First-principles data

When NbNi4Pd2Zn (space group P-4m2) is calculated with r2SCAN, the mean atomic volume is 12.7 A^3/atom.
We ran r2SCAN+rVV10 on Rb₈Sb₂Po (space group No. 71) and found that its mean atomic volume is 45.2 A^3/atom.
We ran r2SCAN+rVV10 on CuMoO₄ (space group No. 15) and found that its mean atomic volume is 11.6 A^3/atom. As measured, CuMoO4 (P-1) has a volume of 11.13 Å³/atom (diffraction).
We ran BEEF-vdW on Hf2Ti3VN6 (space group P-3m1) and found that its mean atomic volume is 10.2 A^3/atom.
When Ag₂CuPt₂O₆ (space group No. 12) is calculated with r2SCAN+U, the mean atomic volume is 14.0 A^3/atom.
We ran r2SCAN+rVV10 on AuSnGeTe3 (space group P21/m) and found that its mean atomic volume is 27.7 A^3/atom.
When ordered Mg₀.₆Zn₀.₄Se (space group No. 12) is calculated with r2SCAN, the mean atomic volume is 19.8 A^3/atom.
When Y₂AlInO₆ (space group No. 8) ((100) in-plane biaxial strain of -1%) is calculated with PET-MAD-S 1.6 (machine-learned potential), the mean atomic volume is 12.6 A^3/atom.
When CsCl-type LaHg (space group Pm-3m) is calculated with r2SCAN, the mean atomic volume is 29.6 A^3/atom. As measured, it has a volume of 28.25 Å³/atom (diffraction).
We ran r2SCAN on Y₁₁Cu₄Zn₉ (space group No. 65) and found that its mean atomic volume is 21.5 A^3/atom.
We ran PBEsol on changchengite (IrBiS) and found that its mean atomic volume is 19.3 A^3/atom.
We ran r2SCAN+rVV10 on Cs₂MnZrSe₄ (space group No. 70) and found that its mean atomic volume is 35.9 A^3/atom.
When MnGeS3 (space group C2/c) is calculated with r2SCAN+rVV10, the mean atomic volume is 20.3 A^3/atom.
We ran r2SCAN+U on Sr2La2CoFeO8 (space group Pm) and found that its mean atomic volume is 13.4 A^3/atom.
We ran r2SCAN on PtAg₈Au₂ (space group No. 71) and found that its mean atomic volume is 17.9 A^3/atom.
We ran r2SCAN on Hf₂PdSb₃ (space group No. 115) and found that its mean atomic volume is 22.1 A^3/atom.
We ran r2SCAN on ZrTiVMn₃ (space group No. 164) and found that its mean atomic volume is 15.3 A^3/atom.
We ran r2SCAN on Na3Sc2IrO6 (space group C2/m) and found that its mean atomic volume is 11.3 A^3/atom.
When BaCu2SnGe (space group I4mm) (+1.2% biaxial strain in the (001) plane) is calculated with r2SCAN, the mean atomic volume is 22.2 A^3/atom.
We ran r2SCAN on Ba₂Lu₂O₅ (space group No. 123) (P = 20 GPa) and found that its mean atomic volume is 14.9 A^3/atom.
When Y4Au2ZnGa (space group R-3m) is calculated with r2SCAN+rVV10, the mean atomic volume is 22.8 A^3/atom.
When monoclinic Ga₂S₃ (space group No. 9) is calculated with optB88-vdW, the mean atomic volume is 22.1 A^3/atom. When Ga2S3 (Cc) is measured, the volume is 21.34 Å³/atom (294 K, diffraction).
We ran r2SCAN on InGaAlAs₃ (space group No. 20) and found that its mean atomic volume is 24.5 A^3/atom.
We ran PBEsol on beta-Al2TiO5 (space group Cmcm) and found that its mean atomic volume is 10.2 A^3/atom.